Simulation summary

Within r2SCAN meta-GGA, CdPt3O6 in Cmmm is found to have a total (electronic + ionic) dielectric constant of 14.9.
cubic perovskite cesium cadmium fluoride in Pm3̄m ((111) in-plane biaxial strain of +3%, no out-of-plane cell relaxation) was studied in DFT (PBE), where its total (electronic + ionic) dielectric constant equals 12.2.
Within r2SCAN meta-GGA, ZrHf₃O₈ in P4̄2m (-3% [001] uniaxial strain, lateral dimensions fixed) is found to have a total (electronic + ionic) dielectric constant of 50.4.
BaAu2P4 in Fddd was studied in r2SCAN+rVV10, where its total (electronic + ionic) dielectric constant equals 19.6.
Li3NbO4 in P63mc was studied in r2SCAN meta-GGA, where its total (electronic + ionic) dielectric constant equals 6.5. In the lab, Li3NbO4 (I-43m) shows a static permittivity of 15.8 (polycrystal, microwave dielectric measurement).
α-lithium aluminate in R3̄m was studied in r2SCAN meta-GGA, where its total (electronic + ionic) dielectric constant equals 11.2.
Within DFT (PBEsol), AlGaN₂ in R3m is found to have a total (electronic + ionic) dielectric constant of 9.4.
rhombohedral cesium lead fluoride was studied in r2SCAN meta-GGA, where its total (electronic + ionic) dielectric constant equals 13.6.